cesium sodium scandium chloride double perovskite [Fm-3m], -2% biaxial strain in the (001) plane by HSE06 hybrid DFT -> crystal density 3.132 g/cm³, avg. NN distance r_NN 2.746 Å, distance from scandium to the closest atom in its first coordination shell 2.476 Å, longest center-to-vertex distance in the Sc coordination polyhedron 2.503 Å, out-of-plane strain normal to (001) 1.359 %
trigonal chromium sesquisulfide by r2SCAN meta-GGA (remark: without LO-TO splitting) -> top zone-centre optical mode 389 cm-1; vs observed: Cr2S3 (R-3): highest zone-centre phonon 363.5 cm⁻¹ (powder, Raman)
Fe4Co5 [I4/mmm] by r2SCAN meta-GGA -> compression modulus 196 GPa
Ni(111)/CoSi(001) stack by r²SCAN+rVV10 (remark: this method failed its lab check) -> work of separation 3.87 J m⁻², work of adhesion (limited to the metal's work of cohesion) 3.87 J m⁻², θ_c 55 degrees
tetragonal MgFeTiO4 [P4_122] by r²SCAN+U -> maximum local spin magnetic moment μ_spin within a sphere 3.34 μB, energy of the lowest competing magnetic order relative to the lowest altermagnetic order -0.9 meV per magnetic atom
triclinic Tb2CuGe4O12 [P-1], (110) surface plane, O termination above GeO, O and O by r2SCAN meta-GGA -> surface energy 0.81 J m⁻²
tetragonal ordered Hg0.5Zn0.5Se [I-42d] by r²SCAN+rVV10 -> mean onsite force constant of the mercury atoms 70 N/m, mean onsite force constant of the zinc atoms 98 N/m, mean onsite force constant of the selenium atoms 127 N/m
orthorhombic PdAu2Ga6 [Immm] by r2SCAN meta-GGA -> wavelength of the reflectance dip 550 nm, reflectivity at the dip 55 %
orthorhombic ordered In0.4Ga0.6P [Imm2], -1.6% biaxial strain in the (100) plane by r2SCAN meta-GGA -> CBM effective mass 0.38 m_e
orthorhombic ordered W0.5Mo0.5S2 [Cmm2], interstitial S, in the growth that favours it most by r²SCAN+rVV10 with HSE06 band edges (remark: further charges may be stable) -> formation energy ΔE_f with the Fermi level at the center of the bandgap 2.77 eV
orthorhombic ordered La2SbTe0.5S0.5 [Imma] by r²SCAN+rVV10 -> band center ε_3p − E_F of occupied S states -4.33 eV
rhombohedral GdYIr3Ga [R3m], at 12 GPa by PET-OMat-S (machine-learned potential) (remark: without LO-TO splitting) -> top zone-centre optical mode 306 cm-1
V4W2Al3 [P-1] by r2SCAN meta-GGA -> average volume of vanadium atoms by Bader partitioning 12.7 Å^3, average volume of tungsten atoms by Bader partitioning 20.7 Å^3, average volume of aluminum atoms by Bader partitioning 12.7 Å^3
tetragonal silver orthophosphate (Ag3PO4) [I-42m], (112) surface plane, 3 O termination above Ag3P, from the bulk band edges by HSE06 hybrid DFT -> conduction band minimum below the vacuum level 5.26 eV
tetragonal MgPt6Ge [P4/mmm] by r2SCAN meta-GGA -> bare Drude plasma energy 4.40 eV, lowest plasmon energy ħω_pl 20.76 eV, solar absorptivity of the opaque material 40 %, light transmittance τ_v of a 10 nm layer 12 %, energy width ΔE of the hyperbolic window 0.00 eV, avg. Im ε_inter for λ from 800 to 2500 nm 25
monoclinic SnGe2O6 [C2/c], (100) surface plane, O termination above O and Ge, from the bulk band edges by r2SCAN meta-GGA -> conduction band minimum below the vacuum level 4.99 eV
LaPdCuGe2 [I-4m2] by r2SCAN meta-GGA -> V_zz(La) 0.90 ×10²¹ V/m², La quadrupolar asymmetry parameter η_Q 0.00, magnitude of e²qQ/h at the La site 4.50 MHz, highest NQR transition frequency for La 0.965 MHz, V_zz(Cu) 0.07 ×10²¹ V/m², Cu quadrupolar asymmetry parameter η_Q 0.00
tetragonal AgSn2 [I4/mcm] by HSE12 (remark: without LO-TO splitting) -> top zone-centre optical mode 147 cm-1
hexagonal Ti5Si3B [P6_3/mcm], (10-11) surface plane, half a layer of Ti2B termination above TiSi by r2SCAN meta-GGA -> work function Φ 3.55 eV
YbNiGa2 [Cmcm] by r2SCAN meta-GGA -> ⟨q_Bader⟩(Yb) 1.37 e, ⟨q_Bader⟩(Ni) -0.81 e, ⟨q_Bader⟩(Ga) -0.28 e
amorphous Nb51Ti27La22 oxide by r²SCAN+rVV10 (remark: a learned potential made the glass) -> volumetric mass density 4.84 g/cm³
orthorhombic CsAcHgTe3 [Cmcm] by r²SCAN+rVV10 -> energy above the convex hull 0.0 meV atom⁻¹, cohesion energy 3.41 eV atom⁻¹, crystal density 6.41 g/cm³, formation energy per atom including spin-orbit coupling -1.271 eV atom⁻¹
tetragonal TiTa3Fe4 [P4/mmm] by r2SCAN meta-GGA -> real part of the dielectric function at 633 nm 5.1, ε″(633 nm) 25
monoclinic Tl3La2AcSe6 [C2/m] by r²SCAN+rVV10 -> average volume of thallium atoms by Bader partitioning 32.5 Å^3, average volume of lanthanum atoms by Bader partitioning 22.4 Å^3, average volume of actinium atoms by Bader partitioning 25.8 Å^3, average volume of selenium atoms by Bader partitioning 36.8 Å^3